Calculations on the rhombohedral CrGeTe3(0001)/hexagonal MoTe2(0001) interface with r2SCAN+rVV10 yield a work of separation of 0.281 J/m², a shortest distance across of 3.87 Å and an interface dipole of 0.108 eV.

Calculations on the (011) Ti5Fe3 surface [No. 71] with DFT (r2SCAN) yield a surface energy of 2.23 J/m².

Calculations on Ti3Ta [No. 25] with DFT (r2SCAN) yield a nearest neighbours (Ti–Ta) of 2.77 Å and a nearest neighbours (Ti–Ti) of 2.78 Å.

With r2SCAN with HSE06 band edges, we obtain for the a-HfO2/largely disordered Mg interface, with 4.5 O/nm² at the interface (remark: a learned potential made the glass; doubtful) a hole barrier of 4.593 eV.

With DFT-PBEsol, we obtain for the (10-14) YNiAs surface [No. 194] (no spin) a work function of 3.45 eV.

With r2SCAN shifted to the HSE06 gap, we obtain for potassium heptafluoroniobate(V) [No. 14] a refractive index at long wavelengths of 1.50, an electronic permittivity of 2.25, a refractive index at 589 nm of 1.51, a birefringence at long wavelengths of 0.007, a birefringence at 589 nm of 0.008 and a Abbe number of 65. Measurements on K2NbF7 (P21/c) find a refractive index of 1.44 (at 589 nm, greatest principal value).

With r2SCAN+rVV10, we obtain for Cu3Hg2Be2Ga3Te10 [No. 5] a magnetic moment of 0.00 μB per atom.

Calculations on neutral N_i in Zr2MnPt9 [No. 123] (24-atom cell) with HISS yield a net spin moment of the cell of 8.878 μB.

Calculations on Ba2Ni2Zn [No. 71] with DFT (r2SCAN) yield a field gradient Vzz (Ba) of 3.39 ×10²¹ V/m², a field gradient's asymmetry (Ba) of 0.11, a quadrupole coupling size (Ba) of 19.4 MHz, a highest NQR line (Ba) of 9.70 MHz, a field gradient Vzz (Ni) of -2.38 ×10²¹ V/m² and a field gradient's asymmetry (Ni) of 0.49.

With r2SCAN with HSE06 band edges, we obtain for V_B in YBS3O12 [No. 15] (in the growth that favours it most) (remark: further charges may be stable) a formation energy with Fermi level in mid gap of 0.86 eV.

With DFT (r2SCAN), we obtain for Pt2P [Cmc21] a resistivity times mean free path along worst axis of 40.8 ×10⁻¹⁶ Ω m².

With DFT (r2SCAN), we obtain for SrGaGe [No. 187] a volume of 24.8 Å³ per atom.

With DFT (r2SCAN), we obtain for Sc2ZrPd4Ge4 [No. 71] a volume of 17.0 Å³ per atom.

Calculations on La3AsO3 [No. 12] with DFT (r2SCAN) yield an elastic constant (C11) of 128 GPa, an elastic constant (C12) of 59.6 GPa, an elastic constant (C13) of 69.4 GPa, an elastic constant (C22) of 165 GPa, an elastic constant (C23) of 63.5 GPa and an elastic constant (C33) of 119 GPa.

With DFT-PBEsol, we obtain for C11b niobium disilicide a density of states within about 0.2 eV of the Fermi level of 0.312 states/eV per atom, a mean Fermi velocity of 6.777 10⁵ m/s, a shear modulus (Hill average) of 138.1 GPa, a Young's modulus (Hill average) of 330.6 GPa, an energy relative to the P6422 structure of 107.2 meV/atom and a Poisson's ratio (Hill average) of 0.197. When NbSi2 (P6222) is measured, the shear modulus is 153.2 GPa (single crystal, resonant ultrasound spectroscopy), the Young's modulus is 362 GPa and the Poisson's ratio is 0.18 (295 K, resonant ultrasound).

Calculations on Pt_Ni in Ir2CoNi [No. 139] (1 in 8) with HISS (remark: doubtful: the cells may be in different spin or electronic states, so their differences needn't come from the stated change) yield a density of states within about 0.4 eV of the Fermi level of 0.461 states/eV per atom, a spin polarisation near the Fermi level of -18.11 % and a net spin moment of the cell of 39.09 μB.

With rev-vdW-DF2, we obtain for Ti4SnBiN2 [No. 187] a density of states within about 0.4 eV of the Fermi level of 0.610 states/eV per atom.

Calculations on TlMn2SbCl8 [C2/m] with r2SCAN+U+rVV10 yield a nearest neighbours (Mn–Cl) of 2.28 Å, a nearest neighbours (Sb–Cl) of 2.68 Å and a nearest neighbours (Tl–Cl) of 2.99 Å.

Calculations on NaGdI4 [No. 13] with hybrid DFT (HSE06) yield a calculated band gap of 3.89 eV.

With r2SCAN with HSE06 band edges, we obtain for a vanadium-on-magnesium substitution in magnesium carbodiimide [No. 166] a zero phonon line (electron capture at charge +1) of 3.15 eV, a relaxation energy (electron capture at charge +1) of 0.76 eV, a mean phonon energy (electron capture at charge +1) of 98 meV, a lower bound on the Huang Rhys factor (electron capture at charge +1) of 7.7, a classical barrier to nonradiative capture (electron capture at charge +1) of 1.88 eV and an emission peak if radiative (electron capture at charge +1) of 2.39 eV.

Calculations on Cr3AgSe8 [No. 12] (spins ferromagnetic) with HSEsol yield a calculated band gap of 0.00 eV.

Calculations on KV2O4(SeO3) [No. 62] with r2SCAN+U yield an electrons per atom (filled shells, O 2p) of 4.8 and a band centre from the valence band top (filled shells, O 2p) of -3.63 eV.

With r2SCANh, we obtain for perovskite potassium cobalt trifluoride a lattice constant a of 4.048 Å. Experiment gives it a = 4.08 Å (perovskite, cubic or pseudocubic cell).

With DFT (r2SCAN), we obtain for Fe3Zn [No. 221] a magnetisation of 1.88 T and a spin polarisation at Fermi level of -75 %.